Li in No. 229 by PBE -> mean density of states in a window of roughly ±0.2 eV centred on EF 0.479 states/eV per atom, mean Fermi speed 8.398 10⁵ m/s, direction-averaged Drude plasma frequency 6.724 eV, ⟨ρλ⟩ (orientational average) 9.419 10⁻¹⁶ Ω m²; vs measured: plasma energy 6.4 eV (Drude fit to optical data)
Zr3Pb in No. 221 by r2SCAN, from the Fermi surface -> mean intraband plasma frequency 4.00 eV
Tl3VO4 in No. 44 by DD-r2SCANH with spin-orbit coupling -> bandgap difference (lowest direct − fundamental, DD-r2SCANH) 0.25 eV
Ag6ZnGa in No. 225 by PBEsol -> thermal pressure coefficient at 300 K (PBEsol) 6.83 MPa/K
B1 MgO by r2SCAN -> magnetic moment 0.00 μB per atom
TiPt8 in No. 139 by PBEsol -> logarithmic average phonon frequency ω_log 13.4 meV, λ × mean-squared phonon energy 70 meV²
BGaP2 in No. 160 by PET-OMat-S (machine-learned potential) -> polycrystalline shear modulus in the Voigt-Reuss-Hill approximation 72.04 GPa, E_Hill 175.6 GPa, elastic constant C11 189.5 GPa, elastic constant C12 46.57 GPa, elastic constant C13 53.28 GPa, elastic constant C33 262.7 GPa
InGa5B2O12 in Pmn21 by r2SCAN -> magnetic moment 0.00 μB per atom
cubic antiperovskite Ca3NBi by PBEsol -> calculated density 4.998 g/cm³, mean NN distance 2.625 Å, unit-cell parameter a 4.849 Å, mean distance between the bismuth site and the 12 closest atoms 3.429 Å; vs measured: a = 4.888 Å (diffraction)
Hf2MgB6 in No. 166 by PBE -> ΔEf -0.66 eV/atom
ReSSe in No. 186 by PBE+D3(BJ) -> lowest zone-center optical phonon frequency (negative if imaginary) 24.78 cm⁻¹
Co2HfSi2 in No. 139 by r2SCAN -> mean density of states in a window of roughly ±0.4 eV centred on EF 0.473 states/eV per atom
NaCl-type YP by PBE -> magnetic moment 0.00 μB per atom
PaAl3 in No. 221 by linear response in PBEsol -> λe-ph 0.24
PtTiO4 in No. 109 by PBEsol -> atomic volume 10.6 Å³/atom
CoAlSi in No. 129 by r2SCAN -> ΔEf -0.40 eV/atom
TlBr in No. 160 by HSE06 -> calculated Eg^dir 3.42 eV; vs measured: TlBr (Pm-3m): smallest direct gap 3.05 eV (optical)
Ba2GaSiC6 in No. 187 by PBEsol -> atomic volume 16.2 Å³/atom
Zr6AlSb in No. 12, under biaxial strain of +2% in the (001) plane, other dimensions fixed by PBEsol -> calculated band gap 0.00 eV
rock-salt LaTe in No. 225, under 3 GPa by r2SCAN -> room-temperature resistivity 25.2 uOhm cm; vs measured: LaTe (NaCl type, Fm-3m) at ambient pressure: resistivity 50 μΩ cm
KNiSnO4 in No. 13 by r2SCAN -> magnetic moment 0.00 μB per atom
BiTeBr in No. 156 by HSE06+D3 -> calculated band gap 1.59 eV; vs measured: band gap 0.6 eV (polar trigonal layered, optical spectroscopy)
NaTiO(BO3) in No. 188, compare: mixture by PBE against the same mixture -> PBE decomposition energy Ed (compound minus competing-phase mixture) 47 meV/atom
TiNb2B4 in No. 71 by PBE -> ΔEf -0.90 eV/atom
ordered InTe0.25Se0.625S0.125 in No. 6, sheet, 1-layer-thick film by MACE-MPA-0+D3(BJ) (machine-learned potential) -> energy of cleavage 0.29 J m-2
Sb2Se3 in Pnma by PET-OMat-S (machine-learned potential) (remark: doubtful: it includes the strain energy of another functional's geometry) -> ΔEf -0.24 eV/atom; vs measured: formation enthalpy -127.9 kJ/mol, or -0.2651 eV/atom (powder, 298.15 K, direct-synthesis block calorimetry)
LiVO(PO4) in No. 67 by r2SCAN -> ΔEf -2.55 eV/atom
Ba2FeOsO6 in No. 225 by r2SCAN -> calculated Eg^dir 0.74 eV
B2 CoAl, ε_biax = -1% in the (001) plane by PBEsol -> room-temperature resistivity 3.9 uOhm cm; vs measured: unstrained CoAl (Pm-3m): resistivity 14 μΩ cm (295 K)
Pb2(BF4)F3 in No. 8 by HSE06+D3 -> ΔEf -2.66 eV/atom
LuPdAg2 in P4/mmm by PBEsol -> magnetic moment 0.00 μB per atom
rock-salt ZrN in Fm-3m by PBEsol -> mean density of states in a window of roughly ±0.2 eV centred on EF 0.326 states/eV per atom, mean Fermi speed 10.38 10⁵ m/s, direction-averaged Drude plasma frequency 8.923 eV, ⟨ρλ⟩ (orientational average) 6.580 10⁻¹⁶ Ω m²; vs measured: ZrN (Fm-3m): plasma energy 7.35 eV (film, 295 K, Drude-Lorentz fit to published optical spectra)